Computed values

With PBEsol + spin-orbit coupling, we obtain for AuSn (space group Pnma, no. 62) an intraband plasma frequency Ωp of 7.0 eV, a Fermi-surface rms of the electron group velocity of 0.93 ×10⁶ m/s, an ω_log of 7.1 meV, an Allen–Dynes root-mean-square phonon frequency ω2 of 9.3 meV, a λ⟨ω²⟩ of 63 meV² and a λ-weighted median phonon energy of 7.0 meV.
Calculations on Bi3AuSe2 (space group P-3m1) with r²SCAN+rVV10 yield a ρλ along the worst axis of 86.9 ×10⁻¹⁶ Ω m².
Calculations on Ba3ZnO4 (space group R-3c, no. 167) (at 300 K) with r2SCAN meta-GGA yield a cutoff frequency for 50% of the phonon heat transport in 100 nm grains of 53 cm^-1 and a cutoff frequency for 90% of the phonon heat transport in 100 nm grains of 192 cm^-1.
With r²SCAN with HSE06 band edges, we obtain for Al substituting for Ge in CaGe4O9 (space group C2, no. 5) (site 4c at 0.22 0.29 0.32) (remark: further charges may be stable) a spectral width of the emission at T = 300 K (e⁻ capture, initial q = 0) of 0.72 eV.
Calculations on USnF6 (space group P2/c, no. 13) with r²SCAN+rVV10 yield a volume per atom of 15.2 Å3/atom.
Calculations on Ca2LaNbO6 (space group R3, no. 146) (-2% biaxial strain in the (0001) plane) with GGA-PBEsol yield a lowest Γ-point phonon frequency excluding acoustic modes (imaginary reported as negative) of 133.0 cm^-1, a direction-averaged optical dielectric constant of 4.541, a n∞ (orientational average) of 2.131 and an extraordinary minus ordinary refractive index of -0.028.
With HSE06 hybrid DFT, we obtain for ZrAgGe2 (space group P4/nmm) a volume per atom of 18.0 Å3/atom.
Calculations on a neutral H interstitial defect in HfCoAs (space group Pnma, no. 62) (24-atom cell, from the pure elements) with GGA-PBEsol yield a defect formation energy of 0.37 eV.
Calculations on Na2SrGeS4 (space group R3c, no. 161) with LAK yield a volume per atom of 23.6 Å3/atom. In the lab, Na2SrGeS4 (R3c) shows a volume of 23.15 Å³/atom (296 K, diffraction).
With r²SCAN with HSE06 band edges, we obtain for Zn vacancy in ZnAu2F8 (space group P21/c) (remark: further charges may be stable) an ε(-1/-2) − Ev of 2.50 eV and an Ec − ε(-1/-2) of 1.42 eV.
With r²SCAN+rVV10, we obtain for MnPd2O6 (space group P-31m, no. 162) a me* of 0.80 m_e.
With r2SCAN meta-GGA, we obtain for La4N2S3 (space group Pnnm, no. 58) a static dielectric constant ε0 of 19.3.
Calculations on the La2O3(0001)–Pt(111) interface with r²SCAN+rVV10 (remark: this method failed a lab check: a work of adhesion's change between two substrates) yield an interface separation energy of 1.39 J/m2, a min(W_sep, 2γ_metal) of 1.39 J/m2 and a Young's contact angle of 110 °.
Calculations on the neutral In self-interstitial in Sc2RhIn8 (space group P4/mmm, no. 123) (33-atom cell) with r²SCAN+rVV10 yield a N(E) within ~0.4 eV of EF of 0.394 states/eV per atom.
Calculations on IrIn6 (space group P4/mmm, no. 123) (-1% biaxial strain in the (001) plane) with PET-OMAD-S (machine-learned potential) yield an energy difference ΔE with respect to the unstrained lattice of 1.641 meV atom⁻¹ and a mean in-plane stress σ∥ (positive = tensile) of -1.114 GPa.
Calculations on Au3In3Sb (space group R-3, no. 148) with r2SCAN meta-GGA yield a width of the photon-energy range with hyperbolic dispersion of 0.00 eV and an absorptive part ε2 of the interband dielectric function averaged from 800 to 2500 nm of 67.
Calculations on Cr2CN (space group C2/m, no. 12) with r2SCAN meta-GGA yield a magnetic moment of 0.00 μB/atom.
Calculations on ZrNbCN (space group Pmma, no. 51) (+1% biaxial strain in the (001) plane) with PBEsol+DMFT yield a highest long-lived on-site d-electron moment in the paramagnetic (PM) phase of 0.038 Bohr magnetons, a maximum instantaneous local moment of a d shell of 1.646 Bohr magnetons and a quasi-particle mass in units of the bare band mass of 1.042.
Calculations on ordered Sc2Se0.5S2.5 (space group C2/m, no. 12) with strained cells' levels (r²SCAN, without spin-orbit coupling) yield a deformation potential constant E1 for electrons of 3.3 eV.
Calculations on NaO2Cl (space group C2/c, no. 15) (+1% uniaxial strain along [001], other dimensions held) with GGA-PBEsol yield a lowest Γ-point phonon frequency excluding acoustic modes (imaginary reported as negative) of 64.07 cm^-1, a direction-averaged optical dielectric constant of 2.667 and a n∞ (orientational average) of 1.633.
With r2SCAN meta-GGA, we obtain for Sc12Co6Sn (space group Im-3, no. 204) an average Bader volume per Sc atom of 13.7 Å^3, an average Bader volume per Co atom of 24.0 Å^3 and an average Bader volume per Sn atom of 42.1 Å^3.
With r2SCAN meta-GGA, we obtain for ordered Hf0.5Zr0.5In (space group Cmmm, no. 65) an imaginary dielectric function ε2 (interband only) at 0.5 eV of 24, an imaginary dielectric function ε2 (interband only) at 0.75 eV of 17, an imaginary dielectric function ε2 (interband only) at 1 eV of 12, an imaginary dielectric function ε2 (interband only) at 1.25 eV of 16, an imaginary dielectric function ε2 (interband only) at 1.5 eV of 19 and an imaginary dielectric function ε2 (interband only) at 2 eV of 17.
With r²SCAN+rVV10, we obtain for 1L Bi2Se3/Ag(111) an unrelaxed interfacial cleavage energy of 0.761 J/m2, a vertical distance between the monolayer and the surface of 2.56 Å and a contact work function of 4.59 eV.
With r2SCAN meta-GGA, we obtain for KCrSe2 (space group R3m, no. 160) an in-plane (ab) hole effective mass of 1.7 m_e.
Calculations on double perovskite Ba2CaTeO6 with r2SCAN meta-GGA yield a mean vibrational wavenumber of the Ba sublattice of 96 cm^-1, a mean vibrational wavenumber of the Ca sublattice of 264 cm^-1, a mean vibrational wavenumber of the Te sublattice of 264 cm^-1 and a mean vibrational wavenumber of the O sublattice of 397 cm^-1.
With r2SCAN meta-GGA, we obtain for a VPt contact to InAs(001) an interface energy of 0.89 J/m2.
Calculations on SiTeS (space group P21/c) with r²SCAN+rVV10 yield a bulk/shear modulus ratio of 2.09, a speed of sound (longitudinal) of 2.57 km/s, a vt of 1.39 km/s, a Debye sound velocity vD of 1.55 km/s, a θD of 150 K and a κ_min of 0.31 W/m-K.
Calculations on IrGa3 (space group Imm2, no. 44) with r2SCAN meta-GGA yield an Ir 5d orbital occupancy per atom of 8.0, an occupied Ir 5d band centre relative to EF of -3.45 eV, a Ga 4s orbital occupancy per atom of 1.1, an occupied Ga 4s band centre relative to EF of -6.70 eV, a Ga 4p orbital occupancy per atom of 2.0 and an occupied Ga 4p band centre relative to EF of -4.47 eV.
Calculations on hexagonal yttrium oxide sulfide (at 300 K) with r2SCAN meta-GGA yield a median free path ℓ of the phonons that carry heat of 57 nm, a thermal-conductivity-weighted median phonon group velocity of 3.4 km/s and a median relaxation time of heat-carrying phonons of 17 ps.
Calculations on Ag2HgSnS4 (space group I-42m) with r²SCAN + spin-orbit coupling (remark: The undoped crystal's own electrons and holes change the coefficient by 10 μV/K or more up to 10¹⁹ per cm³ at 600 K and up to 10²⁰ at 900 K, and the second set's often at heavier doping and lower temperature too. Those values, of which some even have their sign reversed, hang on the gap, and on giving electrons and holes the same relaxation time. r2SCAN usually makes a gap too narrow. HSE06 gives these bands a gap of 0.96 eV) yield a σ/τ (undoped, 300 K) of 0.0055 ×10¹⁸ per Ω m s, a σ/τ (undoped, 600 K) of 0.25 ×10¹⁸ per Ω m s and a σ/τ (undoped, 900 K) of 1.1 ×10¹⁸ per Ω m s.
Calculations on Sr substituting for Rb in ordered Cs0.4Rb0.6Br (space group C2/m, no. 12) (site 2a at 0 0 0) with HSE06 hybrid DFT yield an ε(+1/0) − Ev of 4.99 eV and an Ec − ε(+1/0) of 0.21 eV.
Calculations on Na2CeScCl8 (space group P2/m, no. 10) with HSE06 hybrid DFT yield a maximum absolute site-projected moment within Ce spheres of 0.98 Bohr magnetons.